r2SCAN meta-GGA predicts that Ta5GeSi2 [I4/mcm] has a Ta 5d electron count per atom (filled states) of 4.2, an occupied Ta 5d band center relative to the Fermi level of -2.97 eV, a Ge 4s electron count per atom (filled states) of 1.3, an occupied Ge 4s band center relative to the Fermi level of -10.22 eV, a Ge 4p electron count per atom (filled states) of 3.0 and an occupied Ge 4p band center relative to the Fermi level of -4.29 eV.
HSE06+SOC predicts that BaSe3 (barium selenide) [P-42_1m] has an intrinsic Saa(900 K) of -562 uV/K and an intrinsic Seebeck coefficient along the c axis at 900 K of -742 uV/K.
r²SCAN+U+rVV10 predicts that SrMnI4 (strontium manganese iodide) [C2/m] has an atomic volume of 39.7 Å3/atom.
TM predicts that neutral manganese on the zinc site (Mn_Zn) in ZnMnSiO5 [P-1] (32-atom supercell) (remark: not the ground state) has a net spin magnetisation per cell of 17 Bohr magnetons and a max. atomic spin moment ms of 4.395 Bohr magnetons.
r2SCAN meta-GGA predicts that CuH4P2O6 [P21/c] has an atomic volume of 10.5 Å3/atom.
r²SCAN with HSE06 band edges gives the zinc self-interstitial (Zn_i) in smithsonite (ZnCO3) [R-3c] (remark: further charges may be stable) a double donor level (+2/+1) above Ev of 3.21 eV, a double donor level (+2/+1) below Ec of 2.61 eV, a donor level (+1/0) above Ev of 3.76 eV and a donor ionization energy (+1/0) of 2.06 eV.
r²SCAN+U and HSE06 gives Zn2MnSbO6 [P1] (remark: signs depend on the cell's orientation) a piezoelectric matrix element d11 (strain-charge form) of 0.6 pC/N, a piezoelectric matrix element d12 (strain-charge form) of 0.1 pC/N, a piezoelectric matrix element d13 (strain-charge form) of 0.0 pC/N, a piezoelectric matrix element d14 (strain-charge form) of 0.3 pC/N, a piezoelectric matrix element d15 (strain-charge form) of 5.9 pC/N and a piezoelectric matrix element d16 (strain-charge form) of 1.5 pC/N.
MS0 predicts that intermetallic Ni2Cu2Al3 [R3m] (remark: doubtful: it includes the strain energy of another functional's geometry) has a formation energy from the elements of -0.10 eV/atom.
r²SCAN+rVV10 predicts that RhVTe2 [P21/m] has a magnetic moment of 0.00 μB/atom.
r2SCAN meta-GGA predicts that LaRuSbO6 [P312] has a VB1–VB2 splitting in the spin channel of the VBM of 0.65 eV.
GFN1-xTB (tight binding) gives Ga3AlPAs3 [P3m1] (-1% biaxial strain in the (0001) plane) a lowest zone-center optical phonon frequency (negative if imaginary) of 40.32 1/cm.
SCAN predicts that A15 Nb3Ge [Pm-3n] has a unit cell dimension a of 5.132 Å. Measurements on it find a = 5.143 Å (A15, CVD, unirradiated, about 76 at% Nb, X-ray diffraction).
HSE06 hybrid DFT predicts that tellurium incorporated on the iodine sublattice (Te_I) in PbIBr [Pnma] (remark: further charges may be stable) has a transition level (+3/+1) above Ev of 1.08 eV, a transition level (+3/+1) below Ec of 2.18 eV, a transition level (+1/-1) above Ev of 1.13 eV and a transition level (+1/-1) below Ec of 2.12 eV.
r2SCAN meta-GGA predicts that the (110) surface of Ni2GaO4 (nickel gallium oxide) [Fd-3m] (top layer a half-occupied layer of O, then a half-occupied layer of NiO and NiGaO2) has a scalar surface stress ½ Tr f (positive if tensile) of -0.2 N/m.
OFR2 predicts that InAs (indium arsenide) [Cmcm] (remark: doubtful: it includes the strain energy of another functional's geometry) has a formation energy from the elements of -0.11 eV/atom. Measurements on InAs (F-43m) find a formation enthalpy of -58.6 kJ/mol (298 K).
r²SCAN+rVV10 predicts that Ti3NbC4 [Cmmm] has a shear modulus G of 211 GPa and a Young's modulus (Y) of 506 GPa. In the lab, Ti0.75Nb0.25C (alloy, Fm-3m) shows a Young's modulus of 497 GPa (nanoindentation).
r2SCAN meta-GGA predicts that EuIr2Ge2 (europium iridium germanide) [I4/mmm] has an absolute value of the nuclear quadrupole coupling constant of germanium of 23.3 MHz and a Ge NQR frequency ν_NQR (highest line) of 3.88 MHz.
the study of adsorption in HSE06+D4 (starting from r²SCAN's structures) predicts that the (110) surface of CuBC4N4 [P-43m] has a H* adsorption energy ΔE_ads (hybrid DFT, HSE06+D4) of 0.84 eV.
r2SCAN meta-GGA predicts that Ba2CePtO6 (barium cerium platinum oxide) [Fm-3m] (at a temperature of 300 K) has a phonon frequency below which 50% of the heat is carried for a grain size of 100 nm of 110 1/cm and a phonon frequency below which 90% of the heat is carried for a grain size of 100 nm of 283 1/cm.
PBEsol+SOC gives Nb5Sb4 (niobium antimonide) [I4/m] a maximum phonon energy of 33 meV.
r2SCAN meta-GGA predicts that PdCuSi [P4/nmm] has a Bader volume averaged over Pd sites of 16.6 Å3, a Bader volume averaged over Cu sites of 11.2 Å3 and a Bader volume averaged over Si sites of 12.3 Å3.
PET-OMat-S (machine-learned potential) gives HfPd2Cu [I4/mmm] a lowest zone-center optical phonon frequency (negative if imaginary) of 126.2 1/cm.
r2SCAN meta-GGA gives Li2SrSnSe4 [I-42m] a calculated direct gap Eg,dir of 2.088 eV.
r²SCAN+rVV10 with HSE06 band edges gives the Au(111)/single-layer SnS junction (remark: this method failed a lab check: a barrier's change between two contacts, against spectra) a Schottky barrier Φn of 1.172 eV and a Schottky barrier Φp of 0.966 eV.
r2SCAN meta-GGA gives intermetallic LiMgIn [P6_3/mmc] a density ρ of 3.99 g/cm³, an energy above the convex hull of competing phases of 19 meV/atom, a cohesion energy of 2.15 eV/atom and a N(EF) of 0.31 per eV per atom.
r2SCAN meta-GGA gives Sc4CuZn2Al [R-3m] a bulk elastic modulus of 85 GPa.
r2SCAN meta-GGA predicts that K3Ca2H7 (potassium calcium hydride) [I4/mmm] has a mh (∥ ab) of 7.5 mₑ and a m*h,∥c of 14 mₑ.
r²SCAN+D3(BJ) gives CuOI [Pna2_1] (remark: doubtful) a unit cell dimension c of 16.23 Å.
r2SCAN meta-GGA predicts that intermetallic YFe [Cmcm] has a magnetic moment of 0.00 μB/atom.
r²SCAN with HSE06 band edges gives nitrogen incorporated on the oxygen sublattice (N_O) in Bi2MgO4 (bismuth magnesium oxide) [C2/m] (4i, frac. coords. 0.17 0 0.81, growth conditions minimizing the defect's E_form) a defect formation energy of the +3 charge state for EF at the valence band edge of 0.29 eV, a defect formation energy of the +2 charge state for EF at the valence band edge of 1.28 eV, a defect formation energy of the 0 charge state for EF at the valence band edge of 3.67 eV and a defect formation energy of the -1 charge state for EF at the valence band edge of 4.83 eV.
r²SCAN+rVV10 gives Tl3Ac2SbTe6 [C2/m] a Sb 5s electron count per atom (filled states) of 1.9, a Sb 5s-band center vs. VBM (occupied states) of -8.68 eV, a Sb 5p electron count per atom (filled states) of 2.6, a Te 5s electron count per atom (filled states) of 1.7, a Te 5s-band center vs. VBM (occupied states) of -10.54 eV and a Te 5p electron count per atom (filled states) of 4.4.
r2SCAN meta-GGA gives intermetallic Rh2Pt3 [I4/mmm] a magnetic moment of 0.00 μB/atom.